compound; symmetry; case; method; remark; result; experiment
Na₂TlBiBr₆; R3, no. 146; -; r2SCAN+rVV10; -; "electron occupation of the 6s subshell per thallium atom 2.0; normalized first moment of the occupied Tl 6s projected density of states about the VBM -3.43 eV; electron occupation of the 6p subshell per thallium atom 0.8; electron occupation of the 6s subshell per bismuth atom 2.0; normalized first moment of the occupied Bi 6s projected density of states about the VBM -9.68 eV; electron occupation of the 6p subshell per bismuth atom 2.0"; -
Y₅RhS₄; I4/mmm, no. 139; -; DFT (r2SCAN); -; "free-carrier plasma energy without interband screening 3.89 eV; unscreened plasma energy (minimum over polarisation directions) 2.58 eV; energy of the lowest-lying plasmon 13.16 eV; −ε′/ε″ (633 nm) 0.36; total solar absorptance of an opaque surface 44 %; visible light transmission (VLT) through a 10 nm film 59 %"; -
C₁₀H₁₅CuN₃O₄; P1̄, no. 2; -; r2SCAN+rVV10; -; "electron occupation of the 2p subshell per carbon atom 2.6; normalized first moment of the occupied C 2p projected density of states about the VBM -5.39 eV; electron occupation of the 2p subshell per oxygen atom 4.7; normalized first moment of the occupied O 2p projected density of states about the VBM -4.27 eV"; -
La₂NiSnO₆; P4/mmm, no. 123; -; revTPSS; doubtful; largest on-site spin moment 1.453 Bohr magnetons; -
CH₈BN; Pnma, no. 62; -; r2SCAN+rVV10; -; "m*_DOS (electrons) 1.2 mₑ; effective density of states at the conduction band edge at 300 K 3.3e+19 cm^-3; E_CB2 − E_CB1 0.00 eV; effective mass of holes 2.7 mₑ; density of states effective mass of holes 5.5 mₑ; valence band effective density of states N_v at 300 K 3.2e+20 cm^-3"; -
La6CuTe5; C2/m; -; r2SCAN+rVV10; -; "unscreened plasma frequency 1.93 eV; root mean square (RMS) electron velocity on the Fermi surface 2.79 ×10⁵ m/s; product of electrical resistivity ρ and carrier mean free path λ 40.5 ×10⁻¹⁶ Ω m²; ħω_p,min 1.84 eV; largest principal plasma frequency 2.06 eV; ρ_0λ along the best axis 35.0 ×10⁻¹⁶ Ω m²"; -
BSb; F-43m; -; hybrid DFT (HSE06); -; assured DOS mass m_d* for holes from HSE06 0.52 mₑ; -
Hg3SeTe2; Imm2; -; hybrid DFT (HSE06); -; computed gap between the highest occupied and lowest unoccupied levels 0.000 eV; -
ZrIr₆Al₅; Cmmm, no. 65; -; DFT (r2SCAN); -; "elastic modulus c44 114 GPa; elastic modulus c55 118 GPa; elastic modulus c66 167 GPa"; -
Ag3CuCl4; I-42m; -; r2SCAN+rVV10 shifted to the HSE06 gap; -; "computed absorption onset energy minus bandgap 0.47 eV; photon energy at which the direct absorption coefficient reaches 10 μm⁻¹ 4.11 eV; direct absorption coefficient at 589 nm 0.28 per μm; ideal solar cell efficiency for a 0.5 μm thick absorber with direct absorption only 12.9 %"; -
C8HN4O2Rb; P21/c; -; r2SCAN+rVV10; -; "hole effective mass at 13° from the c axis 3.9 mₑ; m_h* along b 8.4 mₑ; hole effective mass at 13° from the a* axis 12 mₑ"; -
Bi₂Ga₄O₉; Pbam, no. 55; -; hybrid DFT (HSE06); -; computed direct gap E_g^dir 4.28 eV; band gap 2.75 eV (powder)
AgTeCl; C2/m; -; r2SCAN+rVV10; -; "electron occupation of the 3p subshell per chlorine atom 5.6; mean energy of the filled chlorine 3p states measured from the Fermi level -3.41 eV"; -
VRh; P2/m, no. 10; under biaxial strain of +2% in the (001) plane; optB88-vdW; -; average volume per atom 13.9 Å³ per atom; unstrained VRh (P4/mmm): volume 13.58 Å³/atom (diffraction)
MgV₃I₈; C2/m, no. 12; -; hybrid DFT (HSE06); -; "computed direct gap E_g^dir 3.82 eV; computed E_g^SOC 3.67 eV"; -
Ba₂Ca₂As₂O; I4/mmm, no. 139; -; r2SCAN + spin-orbit coupling; The undoped crystal's own electrons and holes change the coefficient by 10 μV/K or more up to 10¹⁸ per cm³ at 900 K, and the second set's often at heavier doping and lower temperature too. Those values hang on the gap, and on giving electrons and holes the same relaxation time. r2SCAN usually makes a gap too narrow. HSE06 gives these bands a gap of 0.97 eV; "intrinsic Seebeck coefficient at 600 K -90 uV/K; intrinsic Seebeck coefficient at 900 K -96 uV/K"; -
EuTl3; P63/mmc; -; DFT (r2SCAN); -; "electron occupation of the 5d subshell per europium atom 1.7; mean energy of the filled europium 5d states measured from the Fermi level -2.96 eV; electron occupation of the 4f subshell per europium atom 6.9; mean energy of the filled europium 4f states measured from the Fermi level -0.49 eV; electron occupation of the 6s subshell per thallium atom 1.4; mean energy of the filled thallium 6s states measured from the Fermi level -6.22 eV"; -
Ti₃Co₂In; P4/mmm, no. 123; -; DFT (r2SCAN); -; "volume scaling exponent of the magnetic moment 1.63; incompressibility K 130 GPa"; -
Ba₂YGaTe₅; Cmc2₁, no. 36; -; r2SCAN+rVV10; -; "density 5.58 g/cm³; E_compound − E_competing phases 0 meV/atom; cohesive energy (E_coh) 4.26 eV per atom"; -
Y₂SnN; P6₃/mmc, no. 194; -; DFT (r2SCAN); -; "V_zz at the Y nucleus 1.11 ×10²¹ V/m²; Y quadrupolar asymmetry parameter η_Q 0.00; V_zz at the Sn nucleus -35.5 ×10²¹ V/m²; Sn quadrupolar asymmetry parameter η_Q 0.00; V_zz at the N nucleus 0.20 ×10²¹ V/m²; N quadrupolar asymmetry parameter η_Q 0.00"; -
Fr₂K₅O₂Br₃; I4/mmm, no. 139; -; r2SCAN+rVV10; -; valence-band separation E_v1 − E_v2 0.00 eV; -
Rb(O2)4; C2/m; -; r2SCAN+rVV10; -; density 2.62 g/cm³; -
MgZrNi₂Bi₂(001) surface; I4̄2d, no. 122; terminated by 2 Ni over MgZrBi₂, from the bulk band edges; hybrid DFT (HSE06); -; conduction band minimum below the vacuum level 3.28 eV; -
Zr₃Ni₂PdAl₃; P6̄2m, no. 189; -; DFT (r2SCAN); -; "V_zz at the Al nucleus 0.80 ×10²¹ V/m²; Al quadrupolar asymmetry parameter η_Q 0.31; Al quadrupolar coupling magnitude 2.83 MHz; position of the highest-frequency peak in the aluminum NQR spectrum 0.834 MHz"; -